First-principles data

| Compound | Space group | Case | Theory | Remark | Sommerfeld constant [mJ/(mol K²)] | measured |
|---|---|---|---|---|---|---|
| Nb₃Mo₂CrN₆ | C2/m | - | PBEsol+DMFT | not the ground state | 20.35 | - |
| NbRu2 | Fd-3m | - | PBEsol+DMFT | - | 9.537 | - |
| Ni₈Ga₂Sb | - | (001)-oriented film, around 11 Å in thickness, indices relative to the ordered structure's axes | PBEsol+DMFT | - | 30.52 | - |
| BaRuIrGe2 | I-4m2 | (100) surface, 12.8 Å film | PBEsol+DMFT | - | 6.195 | - |
| V₃Ga₂ | - | (100)-oriented film, t ≈ 10 Å, outermost Ga atoms replaced with In | PBEsol+DMFT | - | 14.270 | - |
| Zr₂NiAsP | P6₃/mmc | - | PBEsol+DMFT | - | 2.025 | - |
| Mo₂CrRuN₄ | P-3m1 | - | PBEsol+DMFT | - | 23.304 | - |
| delafossite PdCoO₂ | - | shear strain of +3% between the [1-100] and [0001] directions | PBEsol+DMFT | - | 1.444 | unstrained PdCoO2 (R-3m): Sommerfeld coefficient 1.28 mJ/(mol K²) |